Simulation summary

- NpO(PO<sub>4</sub>) in Pnma, #62: HSE06 calculated energy gap 3.3 eV
- Y2NiIrAl4 in Amm2, #38: r2SCAN 4d orbital population per Y atom (occupied states) 2.1, occupied Y 4d band center relative to the Fermi level -2.31 eV, 3d orbital population per Ni atom (occupied states) 8.9, occupied Ni 3d band center relative to the Fermi level -2.05 eV, 5d orbital population per Ir atom (occupied states) 8.2, occupied Ir 5d band center relative to the Fermi level -3.08 eV
- La<sub>2</sub>HfRh<sub>4</sub>As<sub>3</sub> in P-4m2, #115: r2SCAN formation energy -1.1 eV/atom
- Sr<sub>2</sub>Ag<sub>2</sub>Au in C2/m, #12: r2SCAN mean Bader effective charge Q<sub>B</sub> of Sr 1.36 e, mean Bader effective charge Q<sub>B</sub> of Ag -0.82 e, mean Bader effective charge Q<sub>B</sub> of Au -1.08 e
- Hf<sub>2</sub>GeS<sub>4</sub>Se<sub>2</sub> in Cm, #8: LDA (remark: doubtful: the gap is so narrow that the bands may be crossed or inverted) calculated energy gap 0.1 eV
- Ag3Au2Sn in Fddd: r2SCAN resistivity–mean free path product along the worst axis 15.4 ×10⁻¹⁶ Ω m²
- MgHgSn<sub>2</sub>P<sub>4</sub> in I-4, #82, Hg vacancy (V<sub>Hg</sub>), growth conditions giving the lowest defect formation energy: r2SCAN+rVV10 with HSE06 band edges (remark: further charges may be stable) energy of formation for net charge +2 with the electron chemical potential at the VBM 1.39 eV, energy of formation for net charge +1 with the electron chemical potential at the VBM 1.80 eV, energy of formation for net charge 0 with the electron chemical potential at the VBM 2.42 eV, energy of formation for net charge -2 with the electron chemical potential at the VBM 3.57 eV
- K<sub>2</sub>ZrO<sub>3</sub> in Pnma, #62: r2SCAN elastic constant C<sub>44</sub> 19.8 GPa, elastic constant C<sub>55</sub> 30.4 GPa, elastic constant C<sub>66</sub> 16.2 GPa
- Ga2TeSeS in Cc, #9: r2SCAN+rVV10 shifted to the HSE06 gap principal refractive index at 589 nm (23° from a) 2.92, refractive index along the b axis at 589 nm 3.18, refractive index n for 589 nm light polarised at 53° to the c axis 3.17
- ZnBeS2 in Pmn21, holes: HSE06 + SOC thermoelectric power (TEP) at 900 K with doping of 1e+18 per cubic centimetre 667 μV K⁻¹, thermoelectric power (TEP) at 900 K with doping of 1e+19 per cubic centimetre 469 μV K⁻¹, thermoelectric power (TEP) at 900 K with doping of 1e+20 per cubic centimetre 274 μV K⁻¹, thermoelectric power (TEP) at 900 K with doping of 1e+21 per cubic centimetre 122 μV K⁻¹
- Li<sub>2</sub>Pb<sub>9</sub>(P<sub>4</sub>O<sub>13</sub>)<sub>2</sub>(P<sub>2</sub>O<sub>7</sub>)<sub>2</sub> in P-1, #2: r2SCAN mean Bader effective charge Q<sub>B</sub> of Li 0.91 e, mean Bader effective charge Q<sub>B</sub> of Pb 1.56 e, mean Bader effective charge Q<sub>B</sub> of P 3.86 e, mean Bader effective charge Q<sub>B</sub> of O -1.55 e
- Sr<sub>2</sub>MnAlO<sub>5</sub> in Ima2, #46: r2SCAN+U volume per atom 13 Å³ per atom
- (101) Al<sub>2</sub>SbAs surface in I-42d, #122, top layer half a plane of Al, then As: r2SCAN+rVV10 vertical relaxation of surface aluminum (negative towards the centre of the slab) -0.74 Å
- NbS<sub>2</sub> in R-3m, #166, (0001) plane strained biaxially by -1.5%: r2SCAN+D3(BJ) strain perpendicular to the (0001) plane 0.604 %
- Ru<sub>3</sub>Al<sub>2</sub>Si<sub>3</sub> in P-1, #2, Ru self-interstitial (Ru<sub>i</sub>), growth conditions giving the lowest defect formation energy: r2SCAN with HSE06 band edges formation energy with the Fermi level at midgap 2.73 eV
- monoclinic Ga<sub>2</sub>O<sub>3</sub>, Mg interstitial defect (Mg<sub>i</sub>), growth conditions giving the lowest defect formation energy: r2SCAN with HSE06 band edges (remark: further charges may be stable) energy of formation for net charge +2 with the electron chemical potential at the VBM -3.35 eV, energy of formation for net charge +1 with the electron chemical potential at the VBM 0.71 eV, energy of formation for net charge 0 with the electron chemical potential at the VBM 4.86 eV
- Ba<sub>3</sub>MgSb<sub>2</sub>O<sub>9</sub> in P6<sub>3</sub>/mmc, #194, Ba vacancy (V<sub>Ba</sub>), 4f (1/3, 2/3, z) with z = 0.09: HSE06 (+2/-1) transition level above the valence band 0.47 eV, (+2/-1) transition level below the conduction band 4.35 eV, (-1/-2) double acceptor level above the valence band 0.66 eV, (-1/-2) double acceptor level below the conduction band 4.16 eV
- Sm<sub>2</sub>OSeF<sub>2</sub> in P6<sub>3</sub>/m, #176: r2SCAN hole effective mass in the ab plane 14 m_0, hole mass parallel to the c-axis 1.1 m_0
- CsYZnSe<sub>3</sub> in Cmcm, #63: HSEsol calculated energy gap 3.0 eV; vs observed: band gap = 2.41 eV ((010) face, optical)
- Fe2AlO4 in P4122: r2SCAN+U G 74.2 GPa, tensile modulus 197 GPa, Poisson's coefficient ν 0.33, crystallographic density D<sub>x</sub> 4.67 g/cm³, inverse volume compressibility 189 GPa, universal anisotropic index 1.2
- MoMnFeAl in P4mm: HSE06 frequency of the lowest Γ-point optical mode (negative values denote imaginary frequencies) 176.5 cm-1
- Nb2RuAu in I4/mmm: r2SCAN EFG asymmetry (Nb) 0.00, electric field gradient V<sub>zz</sub> at Ru -1.65 ×10²¹ V/m², EFG asymmetry (Ru) 0.00
- InF3 in R-3c, Sm on In's site: r2SCAN with HSE06 band edges zero-phonon line (ZPL) for electron capture at q = +1 4.46 eV, Franck-Condon shift d<sub>FC</sub> for capture of an electron by a center of charge +1 2.26 eV, avg. phonon energy (e⁻ capture at q = +1) 30 meV, Huang–Rhys factor S (lower bound, electron capture, q = +1) 76.4, classical NMP barrier (e⁻ capture, initial charge state +1) 0.53 eV, emission peak energy for radiative electron capture in charge state +1 2.20 eV
- CaCoFeF<sub>6</sub> in P4<sub>2</sub>nm, #102: HSE06 maximum absolute local magnetic moment on Fe (atomic-sphere integration) 3.48 μ_B, maximum absolute local magnetic moment on Co (atomic-sphere integration) 2.65 μ_B
- SrSc2F8 in C2/m, Mg on Sc's site, in the growth that favours it most: r2SCAN with HSE06 band edges formation energy with the Fermi level at midgap -0.67 eV
- 10H-SiC in P3m1, +0.5% uniaxial strain along [0001]: r2SCAN unit-cell parameter a 3.077 Å, cell parameter along the c axis 25.31 Å, crystallographic density D<sub>x</sub> 3.208 g/cm³, average nearest-neighbour interatomic distance 1.886 Å, minimum distance from Si to its nearest neighbors 1.885 Å, longest Si–neighbour distance in the first coordination sphere 1.901 Å; vs observed: unstrained SiC (moissanite (hexagonal), P63mc): density = 3.2 g/cm³; unstrained SiC (α-SiC X, hexagonal, P3m1): a = 3.079, c = 25.184 Å
- Ca8SnGeP2 in I4/mmm: MS-PBEl volume per atom 31 Å³ per atom
- FeIrO<sub>5</sub> in P-1, #2, Mössbauer hyperfine parameters of 193Ir: r2SCAN mean isomer shift δ with respect to metallic iridium 1.25 mm/s
- Ta2V2C3 in C2/m: r2SCAN √⟨u_a²⟩ of C at 298 K 0.058 Å, r.m.s. amplitude of vibration of carbon parallel to the b axis at 298 K 0.056 Å, u<sub>rms</sub> of C along c at 298 K 0.059 Å
- Mn<sub>3</sub>NiRh<sub>12</sub> in P4/mmm, #123: r2SCAN saturation magnetization 0.051 T, spin polarization at the Fermi level 21 %
- HfPd<sub>14</sub>Al in P4/mmm, #123: r2SCAN electric field gradient V<sub>zz</sub> at Hf -3.68 ×10²¹ V/m², EFG asymmetry (Hf) 0.00, magnitude of the Hf quadrupole coupling constant 299 MHz, highest pure quadrupole resonance frequency of hafnium 64.2 MHz, electric field gradient V<sub>zz</sub> at Al -0.47 ×10²¹ V/m², EFG asymmetry (Al) 0.00
- WSe<sub>2</sub> in P-6m2, #187: r2SCAN+rVV10 and r2SCAN frequency ω of the strongest infrared-active mode 248 cm-1, integrated IR intensity (strongest peak) 25.1 km/mol, total IR intensity 26.6 km/mol, frequency of the highest polar LO mode 309 cm-1